First-principles data

When hexagonal GdReH9 (#187) (element: H) is calculated with a learned potential, harmonic, on a structure that the potential relaxed and DFT didn't, the MLIP ratio of the top to the bottom of the first phonon gap (1 if gapless) is 1.15, the zero-point energy from a machine-learned potential is 177.5 meV/atom, the MLIP vibrational entropy S_vib at 298 K is 119 J/(mol K), the H-projected average phonon frequency ⟨ω⟩ (ML potential) is 1142 cm-1 and the rms displacement of H along one axis at 298 K from a machine-learned potential is 0.162 Å.
We ran PBEsol, quasi-harmonic to first order, at constant pressure, with the electrons' part, if any on hexagonal LuCuGe (#186) and found that its heat capacity at constant pressure at 300 K by PBEsol is 73.5 J/(mol K).
We ran PBEsol on Heusler NbRu2Al and found that its lowest zone-center optical phonon frequency (negative if imaginary) is 203.4 cm-1, its average linear CTE at 300 K is 6.083 ppm/K, its Grüneisen parameter at 300 K is 1.748, its heat capacity at constant pressure (300 K) is 91.32 J/(mol K) and its entropy at 298.15 K is 103.16 J/(mol K).
We ran PBEsol on chalcopyrite CuAlSe2 and found that its average linear CTE at 300 K is 6.497 ppm/K, its Grüneisen parameter at 300 K is 0.794, its heat capacity at constant pressure (300 K) is 92.20 J/(mol K) and its entropy at 298.15 K is 134.20 J/(mol K).
When orthorhombic HoFeO3 (#62) (element: O) is calculated with harmonic phonons (r2SCAN, with PBEsol+U's Born charges), the ratio of the frequencies just above and just below the lowest phonon gap in r2SCAN (1 for a gapless spectrum) is 1.02, the r2SCAN-calculated energy of zero-point motion is 60.4 meV/atom, the vib. entropy (298 K, r2SCAN) is 103.5 J/(mol K), the r2SCAN harmonic phonon heat capacity at 298 K is 99.5 J/(mol K), the r2SCAN mean phonon frequency ⟨ω⟩ of the O sublattice is 415 cm-1 and the r²SCAN average force constant of oxygen is 178 N/m.
We ran PBEsol on B3N2P (I-4m2) and found that its entropy at 298.15 K is 36.540 J/(mol K).
When DyRhBi (P-62m) is calculated with a learned potential, quasi-harmonic to first order, at constant pressure, on a structure that the potential relaxed and DFT didn't, the heat capacity at constant pressure at 300 K by a learned potential is 75.0 J/(mol K).
When strontiofluorite (SrF2) (P = 3 GPa) is calculated with PET-OMAD-S (machine-learned potential), the lowest zone-center optical phonon frequency (negative if imaginary) is 233.2 cm-1, the average linear CTE at 300 K is 14.86 ppm/K, the Grüneisen parameter at 300 K is 1.537, the heat capacity at constant pressure (300 K) is 68.67 J/(mol K) and the entropy at 298.15 K is 78.63 J/(mol K). As measured, SrF2 (Fm-3m) at ambient pressure has a linear thermal expansion coefficient of 17.5 10⁻⁶/K (270 K, interferometry), a Grüneisen parameter of 1.62 (298 K, from thermal expansion, thermal and elastic data), a heat capacity of 69.9 J/(mol K) (polycrystal, cast) and a standard entropy of 82.1 J/(mol K) (298 K).
When zinc-blende GaAs (#216) (P = 4 GPa) is calculated with PET-OMAD-S (machine-learned potential), the average linear CTE at 300 K is 4.048 ppm/K, the Grüneisen parameter at 300 K is 0.566, the heat capacity at constant pressure (300 K) is 46.30 J/(mol K) and the entropy at 298.15 K is 66.02 J/(mol K). When GaAs (F-43m) at ambient pressure is measured, the linear thermal expansion coefficient is 5.73 10⁻⁶/K (295 K), the Grüneisen parameter is 0.72 (298 K) and the standard entropy is 64.2 J/(mol K) (298.15 K, evaluated compilation). When GaAs (zincblende, F-43m) at ambient pressure is measured, the heat capacity is 50.6 J/(mol K) (300 K).
When Sr4Ni11O25 (P-1) (element: Ni) is calculated with a learned potential, harmonic, at constant volume, on a structure that the potential relaxed and DFT didn't, the MLIP harmonic C_V(298 K) is 708 J/(mol K).
When Be2ZnP2 (P-3m1) is calculated with a learned potential, harmonic, on a structure that the potential relaxed and DFT didn't, the MLIP ratio of the top to the bottom of the first phonon gap (1 if gapless) is 1.17, the zero-point energy from a machine-learned potential is 56.0 meV/atom and the MLIP vibrational entropy S_vib at 298 K is 116.5 J/(mol K).
When rhombohedral SiGe (#166) is calculated with PET-OMAD-S (machine-learned potential), the entropy at 298.15 K is 51.94 J/(mol K).
We ran PET-OMAD-S (machine-learned potential) on bcc Na (remark: doubtful) and found that its average linear CTE at 300 K is 61.63 ppm/K, its Grüneisen parameter at 300 K is 1.316, its heat capacity at constant pressure (300 K) is 26.33 J/(mol K) and its entropy at 298.15 K is 49.56 J/(mol K). As measured, it has a linear thermal expansion coefficient of 71 10⁻⁶/K (298 K, CRC Handbook value), a Grüneisen parameter of 1.3, a heat capacity of 28.24 J/(mol K) (bcc, 298 K) and a standard entropy of 51.3 J/(mol K) (bcc, 298 K).
When zinc-blende GeC (#216) is calculated with PBEsol, the average linear CTE at 300 K is 3.484 ppm/K, the Grüneisen parameter at 300 K is 0.841, the heat capacity at constant pressure (300 K) is 33.08 J/(mol K) and the entropy at 298.15 K is 28.82 J/(mol K).
When cubic Sn3Si5 (#215) is calculated with PBEsol, the Grüneisen parameter at 300 K is 0.561, the heat capacity at constant pressure (300 K) is 175.44 J/(mol K) and the entropy at 298.15 K is 227.52 J/(mol K).
We ran PET-OMAD-S (machine-learned potential) on NiAs-type PtBi and found that its entropy at 298.15 K is 97.46 J/(mol K).
We ran a learned potential, harmonic, at constant volume, on a structure that the potential relaxed and DFT didn't on trigonal Cs2NaIrI6 (#164) (element: Cs) and found that its MLIP harmonic C_V(298 K) is 244 J/(mol K).
When orthorhombic LuPO4 (#63) is calculated with PBEsol, quasi-harmonic to first order, at constant pressure, the heat capacity at constant pressure at 300 K by PBEsol is 102.0 J/(mol K). In the lab, LuPO4 (I41/amd) shows a heat capacity of 99.72 J/(mol K) (298.15 K, fit to adiabatic and drop calorimetry).
We ran PBEsol+DMFT at 600 K with a fixed double counting, paramagnetic on hexagonal Ni3In (#194) (double counting: fixed, kelvin: 600) and found that its DMFT bandgap E_g in the PM phase is 0.0 eV, its m*/m_band (DMFT) is 1.8, its DMFT Sommerfeld coefficient per mole of formula units is 26.8 mJ/(mol K²), its maximum persistent local moment μ_loc (one Cartesian component, paramagnetic DMFT) is 0.2 Bohr magnetons and its max. local √⟨m_z²⟩ (DMFT) is 1.00 Bohr magnetons. Experiment gives Ni3In (P63/mmc) a band gap of 0 eV (a metal, no gap) and a Sommerfeld coefficient of 51.6 mJ/(mol K²) (with the phonons' share taken from Ni₃Sn, at a low temperature, from the heat capacity, on a sintered polycrystal).
When trigonal K2CaGe2Te2O12 (#147) is calculated with r2SCAN+rVV10, harmonic, the ratio of the frequencies just above and just below the lowest phonon gap in r2SCAN (1 for a gapless spectrum) is 1.08, the r2SCAN-calculated energy of zero-point motion is 72.1 meV/atom and the vib. entropy (298 K, r2SCAN) is 340 J/(mol K).
When monoclinic Li6B3Sb (#12) is calculated with a learned potential, harmonic, on a structure that the potential relaxed and DFT didn't, the MLIP ratio of the top to the bottom of the first phonon gap (1 if gapless) is 1.01, the zero-point energy from a machine-learned potential is 67.5 meV/atom and the MLIP vibrational entropy S_vib at 298 K is 207 J/(mol K).
When tetragonal ScAg2 (#139) is calculated with PBEsol, the entropy at 298.15 K is 113.52 J/(mol K).
When tetragonal HfTa2Ge2 (#127) (element: Ge) is calculated with a learned potential, harmonic, at constant volume, on a structure that the potential relaxed and DFT didn't, the MLIP harmonic C_V(298 K) is 117.5 J/(mol K).
We ran PBEsol, harmonic on rhombohedral Li4BaSb2 (#166) and found that its maximum phonon frequency (PBEsol) is 392 cm-1, its PBEsol minimum phonon frequency ω_min (negative if imaginary, otherwise set to 0) is 0 cm-1, its lowest q = 0 optical phonon frequency ω calculated with PBEsol (imaginary frequencies given as negative) is 61 cm-1, its vibrational heat capacity at 298 K from PBEsol harmonic phonon calculations is 158.2 J/(mol K), its Ba-projected mean phonon frequency from PBEsol is 76 cm-1 and its PBEsol rms displacement of Ba along one axis at 298 K is 0.112 Å.
We ran a learned potential, harmonic, on a structure that the potential relaxed and DFT didn't on orthorhombic La2SnSe4 (#24) and found that its MLIP ratio of the top to the bottom of the first phonon gap (1 if gapless) is 1, its zero-point energy from a machine-learned potential is 21.0 meV/atom and its MLIP vibrational entropy S_vib at 298 K is 299.6 J/(mol K).
We ran PBEsol on trigonal SrMg2As2 (#164) and found that its entropy at 298.15 K is 163.45 J/(mol K).
We ran PBEsol, harmonic on half-Heusler LiMgSb (element: Sb) and found that its top-to-bottom frequency ratio of the lowest-lying gap in the PBEsol phonon spectrum (1 when there is no gap) is 1.54, its zero-point vibrational energy calculated with PBEsol is 35.9 meV/atom, its vibrational contribution to the entropy at T = 298 K from DFT-PBEsol is 93.9 J/(mol K), its Sb-projected mean phonon frequency from PBEsol is 101 cm-1, its PBEsol average force constant of antimony is 93 N/m and its PBEsol rms displacement of Sb along one axis at 0 K is 0.041 Å.
We ran PBEsol on rock-salt BaO (#225) and found that its average linear CTE at 300 K is 15.24 ppm/K, its Grüneisen parameter at 300 K is 1.890, its heat capacity at constant pressure (300 K) is 48.30 J/(mol K) and its entropy at 298.15 K is 73.30 J/(mol K). Experimentally, it has a linear thermal expansion coefficient of 17.8 10⁻⁶/K (cubic), a Grüneisen parameter of 1.598 (rock salt, 296 K), a heat capacity of 47.78 J/(mol K) and a standard entropy of 72.05 J/(mol K) (298.15 K).
When monoclinic CeMoBO6 (#14) is calculated with harmonic phonons (r2SCAN+U, with PBEsol+U's Born charges), the average phonon frequency (r2SCAN+U) is 452 cm-1, the maximum phonon frequency (r2SCAN+U) is 1455 cm-1, the zero-point vibrational energy (ZPVE) calculated with r2SCAN+U is 84.1 meV/atom and the r2SCAN+U harmonic constant-volume heat capacity at 298 K is 154.8 J/(mol K).
We ran PBEsol, harmonic on Li8SrSn (R3m) (element: Sr) and found that its top-to-bottom frequency ratio of the lowest-lying gap in the PBEsol phonon spectrum (1 when there is no gap) is 1, its zero-point vibrational energy calculated with PBEsol is 39.4 meV/atom, its vibrational contribution to the entropy at T = 298 K from DFT-PBEsol is 305 J/(mol K), its vibrational heat capacity at 298 K from PBEsol harmonic phonon calculations is 225 J/(mol K), its Sr-projected mean phonon frequency from PBEsol is 58 cm-1 and its PBEsol rms displacement of Sr along one axis at 298 K is 0.202 Å.
When Mg2Si (Fm-3m) is calculated with PET-OMAD-S (machine-learned potential), the average linear CTE at 300 K is 13.37 ppm/K, the Grüneisen parameter at 300 K is 1.178, the heat capacity at constant pressure (300 K) is 68.55 J/(mol K) and the entropy at 298.15 K is 77.19 J/(mol K). Experimentally, Mg2Si (Fm-3m) has a linear thermal expansion coefficient of 14.8 10⁻⁶/K (CaF2 type), a Grüneisen parameter of 1.32 (high-temperature value, thermal expansion), a heat capacity of 67.9 J/(mol K) (298 K) and a standard entropy of 75 J/(mol K).
When rock-salt KCl is calculated with PET-OMAD-S (machine-learned potential), the average linear CTE at 300 K is 40.08 ppm/K, the Grüneisen parameter at 300 K is 1.629, the heat capacity at constant pressure (300 K) is 51.48 J/(mol K) and the entropy at 298.15 K is 84.18 J/(mol K). In the lab, it shows a linear thermal expansion coefficient of 36 10⁻⁶/K (293 to 333 K), a Grüneisen parameter of 1.42 (high-temperature harmonic limit, corrected to fixed volume, thermal expansion and bulk modulus), a heat capacity of 51.3 J/(mol K) (298.15 K, evaluated compilation) and a standard entropy of 82.59 J/(mol K) (298.15 K).